First-principles data

Formula	Symmetry	Method	Equilibrium volume V0 from ML force field relaxation only (no DFT relaxation) [Å³/atom]	E_f (MLIP energy and geometry, not DFT-relaxed) [eV/atom]	Energy relative to competing phases from a machine-learning potential, on a geometry optimized with the potential but not with DFT [meV atom⁻¹]	experiment
Hf6Si2B9	#189	a learned potential, on a structure that the potential relaxed and DFT didn't	11.28	-0.909	97	-
Sc3Ga2	#65	a learned potential, on a structure that the potential relaxed and DFT didn't	20.59	-0.456	152	Sc3Ga2 (I4/mcm): volume 20.35 Å³/atom (diffraction)